First-principles data

Formula & Symmetry & System & Theory & Remark & Result & expt. \\
\hline
intermetallic FePtAl$_{2}$ & P4/mmm & - & PBEsol+DMFT & - & largest lasting moment of a d shell in the paramagnet 0.064 μB; largest instantaneous moment of a d shell 1.573 μB; mass enhancement of the quasiparticles 1.140 & - \\
HfCl$_{3}$Br & Pmn2$_{1}$ & - & rVV10 & - & lowest optical phonon at the zone centre (negative if imaginary) 33.77 cm⁻¹ & - \\
weberite-type InMgAg$_{2}$F$_{7}$ & - & electrons as charge carriers & r2SCAN + SOC & - & highest power factor over relaxation time (300 K) 3.0 ×10¹⁰ W/(m K² s); highest power factor over relaxation time (600 K) 8.4 ×10¹⁰ W/(m K² s); highest power factor over relaxation time (900 K) 15 ×10¹⁰ W/(m K² s) & - \\
intermetallic Y$_{4}$ScRu$_{5}$ & P4/mmm & - & r²SCAN & - & states at the Fermi level 0.69 per eV per atom & - \\
GaAs/Zn0.4375Cd0.5625S on GaAs(110) & - & - & HSE06 + SOC & - & hole barrier from the first layer into the second 1.52 eV; computed first layer's gap 1.30 eV; computed second layer's gap 2.50 eV & - \\
BiSb$_{2}$AsO$_{6}$ & P-1 & - & HSE & - & computed band gap 3.5 eV & - \\
NbV6Sn6 & P6/mmm & - & r²SCAN & - & unscreened plasma energy of free electrons 2.37 eV; lowest plasmon 16.44 eV; sunlight absorbed by an opaque piece 47 %; daylight through a 10 nm film 24 %; mean interband ε2 from 800 to 2500 nm 33 & - \\
iron gallium silicide Fe$_{2}$GaSi & P4/mmm & - & r²SCAN & - & colour CIELAB (L*) 76; colour CIELAB (a*) 1; colour CIELAB (b*) 7; colour CIELAB (C*) 7 & - \\
intermetallic Cu$_{3}$Al$_{5}$ & Amm2 & - & LDA & - & density of states within about 0.2 eV of the Fermi level 0.333 states/eV per atom & - \\
aragonite-type SrCO$_{3}$ & - & La replacing Sr ($\mathrm{La_{Sr}}$) & HSE & - & transition level above valence band (+1/-1) 4.65 eV; transition level below conduction band (+1/-1) 1.79 eV & - \\
germanium-tellurium glass (38 at.% Ge and 62 at.% Te) & - & - & r2SCAN+rVV10 & a learned potential made the glass & density 5.41 g/cm³ & - \\
Ti3VIr2 & P-3m1 & - & r²SCAN & - & unscreened plasma energy of free electrons 3.41 eV; lowest plasmon 13.91 eV; sunlight absorbed by an opaque piece 41 %; daylight through a 10 nm film 13 %; width of hyperbolic range 0.00 eV; mean interband ε2 from 800 to 2500 nm 34 & - \\
rocksalt InN & Fm-3m & - & GGA-PBEsol & - & density 8.510 g/cm³; mean distance to the nearest neighbour 2.325 Å; lattice constant a 4.650 Å; mean distance from the In site to its 6 nearest neighbours 2.325 Å & InN (P63mc): density = 6.81 g/cm³ (298 K) \\
In2CrCl2F2 & P-1 & - & r2SCAN+U+rVV10 & - & mean field temperature 18 K; Curie Weiss temperature -16 K; magnon bandwidth 2.4 meV; fastest magnon speed 1.2 km/s & - \\
zirconium manganese antimonide ZrMnSb$_{2}$ & P-3m1 & - & r²SCAN & metallic, and in good metals electrons carry most of the heat & bulk over shear modulus 1.55; longitudinal sound speed 4.32 km/s; transverse sound speed 2.55 km/s; mean sound speed 2.82 km/s; Debye temperature 293 K; minimum lattice thermal conductivity 0.64 W/(m K) & - \\
barium nickel fluoride BaNi$_{2}$F$_{6}$ & P-31m & - & r2SCAN+U & - & electron density of states mass 10 m_e; effective density of conduction states at 300 K 7.9e+20 per cm³; distance to the next conduction band of its spin 0.01 eV; distance to the conduction bottom of the other spin 0.33 eV; hole mass 6.6 m_e; hole density of states mass 5.2 m_e & - \\
barium strontium gold antimonide BaSrAuSb & F-43m & - & HSE & - & computed least direct gap 1.34 eV; computed band gap with spin-orbit coupling 0.86 eV; computed least direct gap with spin-orbit coupling 1.05 eV & - \\
MgFeIr6 & P4/mmm & - & r2SCAN + SOC & - & magnetic anisotropy constant 4.24 MJ/m³ & - \\
MgCs$_{2}$SiS$_{4}$ & C2 & - & a hybrid's calculation of manganese's light (HSE06 ΔSCF on r2SCAN+U's structure, scaled to measurement) & - & energy of Mn²⁺'s emission 1.7 eV & - \\
potassium lithium uranium sulfide KLi$_{3}$U$_{4}$S$_{12}$ & Im-3 & - & r2SCAN shifted to the HSE06 gap & - & refractive index at long wavelengths 2.65; electronic permittivity 7.05; refractive index at 589 nm 3.05; onset of direct absorption at 1 per μm 2.54 eV; computed onset above band gap 0.32 eV; onset of direct absorption at 10 per μm 2.59 eV & - \\
La4NiPdSn8 & Cm & - & r²SCAN & - & mean distance from the Ni site to its 5 nearest neighbours 2.553 Å & - \\
intermetallic ScFeIn$_{2}$ & Cmcm & - & r²SCAN & - & field gradient Vzz (Sc) 2.28 ×10²¹ V/m²; field gradient's asymmetry (Sc) 0.64; quadrupole coupling size (Sc) 12.1 MHz; highest NQR line (Sc) 2.49 MHz; field gradient Vzz (Fe) 4.93 ×10²¹ V/m²; field gradient's asymmetry (Fe) 0.77 & - \\
C14H11LiO4 & P-1 & Cl on O's site, site 2i at 0.34 0.28 0.1 & r2SCAN+rVV10 with HSE06 band edges & - & unpaired electrons (charge +1) 0.00; unpaired electrons (charge 0) 1; unpaired electrons (charge -1) 0.00 & - \\
amorphous Si60Al40 oxide & - & - & r2SCAN+rVV10 & a learned potential made the glass & density 2.418 g/cm³; Young's modulus 77.585 GPa; mean coordination of the cations 4.081; mean bond length 1.687 Å; formation energy -3.011 eV/atom & - \\